crystal & space group & case & theory & result & measured \\
\hline
trigonal ordered Ga0.5Al0.5N & P3m1 & +3% biaxial strain in the (0001) plane & GGA-PBEsol & frequency of the lowest Γ-point optical mode (negative values denote imaginary frequencies) 188.0 cm^-1; average lattice thermal conductivity at 300 K 121.0 W/m-K; lattice contribution to the thermal conductivity normal to the c axis at 300 K 134.8 W/m-K; lattice contribution to the c-axis thermal conductivity at 300 K 93.38 W/m-K; κ_l,avg (300 K, no isotope scattering) 126.3 W/m-K & - \\
rhombohedral Cd3BeS3Se & R3m & - & PET-OMAD-S (machine-learned potential) & frequency of the lowest Γ-point optical mode (negative values denote imaginary frequencies) 52.82 cm^-1 & - \\
hexagonal diamond elemental silicon & P63/mmc & +0.75% shear strain between [1-100] and [11-20] & PET-MAD-S 1.6 (machine-learned potential) & frequency of the lowest Γ-point optical mode (negative values denote imaginary frequencies) 119.3 cm^-1; average lattice thermal conductivity at 300 K 130.8 W/m-K; lattice contribution to the thermal conductivity normal to the c axis at 300 K 131.8 W/m-K; lattice contribution to the c-axis thermal conductivity at 300 K 128.7 W/m-K; κ_l,avg (300 K, no isotope scattering) 140.3 W/m-K & unstrained Si (Fd-3m): thermal conductivity 156 W/(m K) (300 K, handbook value); unstrained Si (diamond cubic, Fd-3m): thermal conductivity 150 W/(m K) (300 K); unstrained Si (diamond, Fd-3m): thermal conductivity 156 W/(m K) (293 K) \\
cubic NbW3 & Pm-3m & - & GGA-PBEsol & frequency of the lowest Γ-point optical mode (negative values denote imaginary frequencies) 102.6 cm^-1 & - \\
cubic RuPtAgAl & F-43m & - & PET-OMAD-S (machine-learned potential) & frequency of the lowest Γ-point optical mode (negative values denote imaginary frequencies) 140.3 cm^-1 & - \\
orthorhombic InBr (indium monobromide) & Cmcm & +2% uniaxial strain along [100], other dimensions held & rev-vdW-DF2 & frequency of the lowest Γ-point optical mode (negative values denote imaginary frequencies) 22.58 cm^-1 & - \\
tetragonal ordered Sc0.5In0.5N & P-4m2 & -1.2% uniaxial strain along [001] & GGA-PBEsol & frequency of the lowest Γ-point optical mode (negative values denote imaginary frequencies) 162.2 cm^-1; average lattice thermal conductivity at 300 K 53.47 W/m-K; lattice contribution to the thermal conductivity normal to the c axis at 300 K 61.91 W/m-K; lattice contribution to the c-axis thermal conductivity at 300 K 36.57 W/m-K; κ_l,avg (300 K, no isotope scattering) 53.75 W/m-K & - \\
tetragonal NbRu2Al & P4/mmm & - & LDA & frequency of the lowest Γ-point optical mode (negative values denote imaginary frequencies) 155.2 cm^-1 & - \\